{"formula": "Tl2CuCrSe4", "sg": "C2/c", "xc": "r²SCAN+rVV10", "dNN(Cr–Se) [angstrom]": 2.27, "dNN(Cu–Se) [angstrom]": 2.40, "dNN(Tl–Se) [angstrom]": 3.20}
{"formula": "Ti4PSe5", "sg": "C2/m, #12", "xc": "r²SCAN", "⟨V_Bader⟩(Ti) [Å3]": 9.8, "⟨V_Bader⟩(P) [Å3]": 21.8, "⟨V_Bader⟩(Se) [Å3]": 27.6}
{"formula": "CaCu5-type YbNi5", "xc": "r²SCAN", "DOS(EF) (with SOC) [per eV per atom]": 1.94}
{"formula": "RbTlO2", "sg": "R-3m", "xc": "r²SCAN", "elastic shear modulus [GPa]": 28.5, "E [GPa]": 76.8, "Poisson coefficient": 0.35, "D_calc [g/cm³]": 7.94, "incompressibility K [GPa]": 83.1, "elastic anisotropy index Aᵁ": 0.73}
{"formula": "CsPuP2S7", "sg": "P21/c, #14", "xc": "r²SCAN+rVV10", "elastic tensor component C44 [GPa]": 13.4, "elastic tensor component C55 [GPa]": 13.1, "elastic tensor component C66 [GPa]": 10.1, "elastic tensor component C15 [GPa]": -0.7, "elastic tensor component C25 [GPa]": 1.7, "elastic tensor component C35 [GPa]": -4.8}
{"formula": "Y4NiRh3", "sg": "Pmmm, #47", "xc": "r²SCAN", "elastic shear modulus [GPa]": 36.0, "E [GPa]": 97.1, "Poisson coefficient": 0.35, "D_calc [g/cm³]": 7.60, "incompressibility K [GPa]": 108, "elastic anisotropy index Aᵁ": 0.01}
{"formula": "normal spinel Li2ZnCl4", "case": "valence-band holes", "xc": "HSE06 + spin-orbit coupling", "Seebeck coefficient S at room temperature and doping concentration 1e+18 cm⁻³ [μV/K]": 714, "Seebeck coefficient S at room temperature and doping concentration 1e+19 cm⁻³ [μV/K]": 516, "Seebeck coefficient S at room temperature and doping concentration 1e+20 cm⁻³ [μV/K]": 320, "Seebeck coefficient S at room temperature and doping concentration 1e+21 cm⁻³ [μV/K]": 139}
{"formula": "MnMoO4", "sg": "Cmcm", "xc": "r²SCAN+U", "maximum sphere-projected spin moment [μB]": 4.18, "energy of the most stable non-altermagnetic spin configuration with respect to the most stable altermagnetic one [meV per magnetic atom]": -2.8}
{"formula": "B4C", "sg": "Cm, #8", "xc": "r²SCAN", "electron effective mass m* [m0]": 0.69}
{"formula": "Sb2Se3", "sg": "C2/m, #12", "case": "neutral vacancy on the Se sublattice, under Se-rich conditions, 4i site with fractional coordinates 0.28, 0, 0.35", "xc": "r²SCAN+rVV10", "unrelaxed defect formation energy [eV]": 1.68, "change in total magnetization [μB]": 0.0}
{"formula": "Tl2KGaF6", "sg": "Fm-3m, #225", "xc": "r²SCAN", "heat of formation [eV atom⁻¹]": -2.61}
{"formula": "Pt5S3Se5Te2", "sg": "P3m1", "case": "-1% biaxial strain in the (0001) plane", "xc": "r²SCAN+D3(BJ)", "lowest zone-centre optic mode frequency (negative when imaginary) [cm-1]": 12.91}
{"formula": "Co(HSeO3)2·2H2O", "sg": "P21/c, #14", "xc": "r²SCAN+U+rVV10", "effective mass mn* for electrons 5° away from the c axis [m0]": 1.6, "electron eff. mass (5° off the (100) normal) [m0]": 2.8, "effective mass of electrons along the crystallographic b axis [m0]": 3.8}
{"formula": "NiO", "sg": "Fm-3m", "xc": "HSE06", "calculated energy gap [eV]": 4.59, "measured": "band gap 4.3 eV (rocksalt (cubic))"}
{"formula": "Heusler LiPd2Ge", "sg": "Fm-3m, #225", "xc": "r²SCAN0", "ΘD [K]": 364, "measured": "Debye temperature 244 K (from the heat capacity's T³ term, on a polycrystal)"}
{"formula": "W2RhPt2", "sg": "C2/m, #12", "xc": "r²SCAN", "CIE 1976 lightness": 82, "colour parameter a*": 0.00, "CIELAB yellow-blue coordinate b*": 1, "colour coordinate C* (CIELAB)": 1}
{"formula": "Y2ZnO4", "sg": "C2/m, #12", "case": "Zn antisite on the Y site, 4i, frac. coords. 0.11 0 0.45, growth conditions minimizing the defect's E_form", "xc": "r²SCAN with HSE06 band edges", "E_form at the VBM (q = 0) [eV]": 1.96, "E_form at the VBM (q = -1) [eV]": 3.09}
{"formula": "TlZr2TaO8", "sg": "Cmmm, #65", "xc": "r²SCAN", "energy separation between the two highest valence bands [eV]": 0.29}
{"formula": "Be2(BO3)(OH)·H2O", "sg": "P1", "case": "electrons", "xc": "r²SCAN + spin-orbit coupling", "largest ratio of power factor to scattering time at room temperature [×10¹⁰ W/(m K² s)]": 3.1, "largest ratio of power factor to scattering time at 600 K [×10¹⁰ W/(m K² s)]": 8.6, "largest ratio of power factor to scattering time at 900 K [×10¹⁰ W/(m K² s)]": 15}
{"formula": "MgMn3I8", "sg": "R-3m, #166", "xc": "r²SCAN+U+rVV10", "Mn 3d orbital occupancy per atom": 5.3, "VBM-referenced center of mass of the occupied Mn 3d partial DOS [eV]": -3.86, "I 5p orbital occupancy per atom": 5.5, "VBM-referenced center of mass of the occupied I 5p partial DOS [eV]": -1.94}
{"formula": "AgAuTe2", "sg": "C2/m", "xc": "r²SCAN+rVV10", "principal EFG component Vzz at the Ag site [×10²¹ V/m²]": 8.76, "EFG asymmetry (Ag)": 0.17, "principal EFG component Vzz at the Te site [×10²¹ V/m²]": 10.0, "EFG asymmetry (Te)": 0.07}
{"formula": "SrCaFeO4", "sg": "I4mm, #107", "xc": "r²SCAN+U", "hyperbolic window width [eV]": 0.95, "average interband dielectric loss factor ε″ over the 800–2500 nm band": 1.8}
{"formula": "CdCoPu2O8", "sg": "Cmmm, #65", "xc": "r²SCAN+U", "dNN(Pu–O) [angstrom]": 1.90, "dNN(Co–O) [angstrom]": 2.04, "dNN(Cd–O) [angstrom]": 2.14}
{"formula": "YMg2Rh3", "sg": "P-3m1, #164", "xc": "r²SCAN", "bare conduction-electron plasma energy Ep [eV]": 4.48, "lowest principal unscreened plasma frequency [eV]": 4.36, "energy of the lowest plasmon mode [eV]": 12.87, "−ε1/ε2 at 633 nm": 0.24, "opaque-surface solar absorptance α_sol [%]": 37, "visible light transmittance of a 10 nm film [%]": 28}